First-principles data

RbAuGeSe3 in C2/m was studied in r²SCAN+rVV10, where its calculated lowest direct bandgap equals 1.20 eV and its calculated fundamental gap including spin–orbit effects equals 1.09 eV.
Within HSE06, magnesium boronitride in P4/mmm is found to have a calculated lowest direct bandgap of 1.50 eV.
Within HSE06, CsInSnBr6 in P312 is found to have a calculated lowest direct bandgap of 3.17 eV, a calculated fundamental gap including spin–orbit effects of 2.87 eV and a calculated lowest direct bandgap including spin-orbit interaction of 3.12 eV.
Within HSE06, lead zirconate titanate 50/50 in R3m is found to have a calculated lowest direct bandgap of 3.95 eV, a calculated fundamental gap including spin–orbit effects of 3.69 eV and a ρ of 8.03 g cm⁻³.
Cu2TeSe3 in Cc was studied in HSE06, where its calculated lowest direct bandgap equals 1.49 eV and its calculated fundamental gap including spin–orbit effects equals 0.97 eV.
Within HSE06, Ag2ZnIn2S5 in Cm is found to have a calculated lowest direct bandgap of 1.24 eV.
TlPH2Se2 in C2/m was studied in HSE06, where its calculated lowest direct bandgap equals 2.50 eV, its calculated fundamental gap including spin–orbit effects equals 2.14 eV and its calculated lowest direct bandgap including spin-orbit interaction equals 2.34 eV.
Within HSE06, TlPbVCl6 in P312 is found to have a calculated lowest direct bandgap of 2.45 eV and a calculated fundamental gap including spin–orbit effects of 2.41 eV.
UHfS4 in Imma was studied in HSE06, where its calculated lowest direct bandgap equals 1.59 eV.
Within HSE06, EuAl2Se4 in Cccm is found to have a calculated lowest direct bandgap of 3.09 eV.
Within HSE06, Ag2Co3(P2O7)2 in P-1 is found to have a calculated lowest direct bandgap of 3.78 eV.
YZnAsO in P4/nmm was studied in GW (G0W0@r²SCAN), where its calculated lowest direct bandgap equals 2.09 eV, its quasi-particle pole strength at the valence band top equals 0.78, its quasiparticle residue at the bottom of the conduction band equals 0.80, its calculated fundamental gap including spin–orbit effects equals 2.00 eV and its calculated lowest direct bandgap including spin-orbit interaction equals 2.00 eV. When it is measured, the band gap is 1.9 eV (optical).
Cs4Cu6S5 in P31m was studied in HSE06, where its calculated lowest direct bandgap equals 3.15 eV and its calculated fundamental gap including spin–orbit effects equals 2.93 eV.
MgIn2Se4 in R-3m was studied in HSE06+D3, where its calculated lowest direct bandgap equals 1.39 eV, its ρ equals 5.19 g cm⁻³ and its energy relative to competing phases equals -6 meV per atom.
Within HSE06, BaFeOsO6 in P312 is found to have a calculated lowest direct bandgap of 1.18 eV.
Within HSE06, CsK2NpO5 in Immm is found to have a calculated lowest direct bandgap of 3.15 eV, a calculated fundamental gap including spin–orbit effects of 2.57 eV and a calculated lowest direct bandgap including spin-orbit interaction of 2.73 eV.
Within DD-r²SCANH with spin-orbit coupling, monoclinic lanthanum dititanate (structure from r2SCAN relaxation) is found to have a calculated lowest direct bandgap of 5.04 eV. As measured, La2Ti2O7 (P21) has a band gap of 3.8 eV (monoclinic perovskite).
Within r²SCAN+rVV10, LiTl2AuTe2 in Ibam is found to have a calculated lowest direct bandgap of 0.82 eV and a calculated fundamental gap including spin–orbit effects of 0.53 eV.
Within HSE06, HfZr2Se6 in P-3m1 is found to have a calculated lowest direct bandgap of 1.81 eV, a calculated fundamental gap including spin–orbit effects of 0.83 eV and a calculated lowest direct bandgap including spin-orbit interaction of 1.63 eV.
NbMoO4 in Cmmm was studied in HSE06, where its calculated lowest direct bandgap equals 1.09 eV.
LiBe2AlTe4 in I-42m was studied in HSE06, where its calculated lowest direct bandgap equals 2.84 eV, its calculated fundamental gap including spin–orbit effects equals 2.51 eV and its calculated lowest direct bandgap including spin-orbit interaction equals 2.54 eV.
Within GW (G0W0@r²SCAN), Y2VO4(AsO4) in I-4m2 is found to have a calculated lowest direct bandgap of 6.01 eV, a quasi-particle pole strength at the valence band top of 0.76, a quasiparticle residue at the bottom of the conduction band of 0.76, a calculated fundamental gap including spin–orbit effects of 6.01 eV and a calculated lowest direct bandgap including spin-orbit interaction of 6.01 eV.
Within r²SCANh, La3Bi5O12 in P-1 is found to have a calculated lowest direct bandgap of 2.97 eV, a ρ of 7.74 g cm⁻³ and an energy relative to competing phases of 33 meV per atom.
antiperovskite Mg3AsN in Pm-3m was studied in HSEsol, where its calculated lowest direct bandgap equals 2.28 eV, its calculated fundamental gap including spin–orbit effects equals 2.21 eV, its ρ equals 3.68 g cm⁻³ and its energy relative to competing phases equals -67 meV per atom.